Simulation summary

Calculations on PtNi3 (space group I4/mmm, #139) (spins ferromagnetic) with DFT (PBEsol) yield a volume of 11.6 Å³/atom.

With DFT (r2SCAN), we obtain for NbHfTaC3 (space group Imm2) a volume of 11.6 Å³/atom.

With EAM (force field), we obtain for Ta11W (space group Cmmm, #65) (+1.5% biaxial strain in the (001) plane) a volume of 18.0 Å³/atom.

With DFT (r2SCAN), we obtain for Ga2AlB2Sb5 (space group R3m, #160) a volume of 24.6 Å³/atom.

Calculations on Ca2ZrVO6 (space group P21/c, #14) with r2SCAN+U yield a volume of 11.8 Å³/atom.

With hybrid DFT (HSE06), we obtain for RbK2TeF (space group P4/mmm) a volume of 31.3 Å³/atom.

With PET-OMat-S (machine-learned potential), we obtain for CoCu5 (space group P4/mmm, #123) (+0.75% uniaxial strain along [001]) a volume of 11.7 Å³/atom.

With MACE-MPA-0+D3(BJ) (machine-learned potential), we obtain for Y2SeO5 (space group Aem2, #39) a volume of 14.5 Å³/atom.

Calculations on La3CS2 (space group C2/c) with DFT (r2SCAN) yield a volume of 24.4 Å³/atom.

Calculations on Ta3N4 (space group Cmcm, #63) with DFT (r2SCAN) yield a volume of 10.8 Å³/atom.

Calculations on TiVMo2N2 (space group Amm2) with DFT (PBEsol) yield a volume of 11.6 Å³/atom.

As measured, Al2O3 (R-3c) has a volume of 8.47 Å³/atom (300 K, diffraction). With MS-PBEl, we obtain for Al2O3 (space group P63/mmc) a volume of 9.2 Å³/atom.

Calculations on RbSr2PuBr8 (space group P2/m, #10) with r2SCAN+rVV10 yield a volume of 37.9 Å³/atom.

With DFT (r2SCAN), we obtain for schreibersite (triiron phosphide) a volume of 11.4 Å³/atom.

With DFT (r2SCAN), we obtain for Ti2CoNi (space group P4/mmm) a volume of 13.4 Å³/atom.

Calculations on NiZrSnO6 (space group P321, #150) with r2SCAN+U+rVV10 yield a volume of 10.9 Å³/atom.

With DFT (r2SCAN), we obtain for LaZrO2N (space group Pnma, #62) a volume of 14.1 Å³/atom.

With PET-OMAD-S (machine-learned potential), we obtain for CaYGe2 (space group Amm2, #38) a volume of 22.7 Å³/atom.

With DFT (r2SCAN), we obtain for triiron aluminide (Fe3Al) (space group P4/mmm, #123) a volume of 12.2 Å³/atom.

Calculations on MgCd3Se2S2 (space group Cmm2, #35) with WC yield a volume of 26.2 Å³/atom.

Calculations on GdRh2B2C (space group I4/mmm, #139) with DFT (r2SCAN) yield a volume of 12.4 Å³/atom.

In experiments on SrSiO3 (C2/c), the volume is 14.87 Å³/atom (293 K, diffraction). Calculations on cubic perovskite strontium metasilicate with TM yield a volume of 9.9 Å³/atom.

With optB88-vdW, we obtain for ZrRuNiIn (space group F-43m) a volume of 16.5 Å³/atom.

With r2SCAN+U, we obtain for LiBaFeF6 (space group P312, #149) a volume of 14.8 Å³/atom.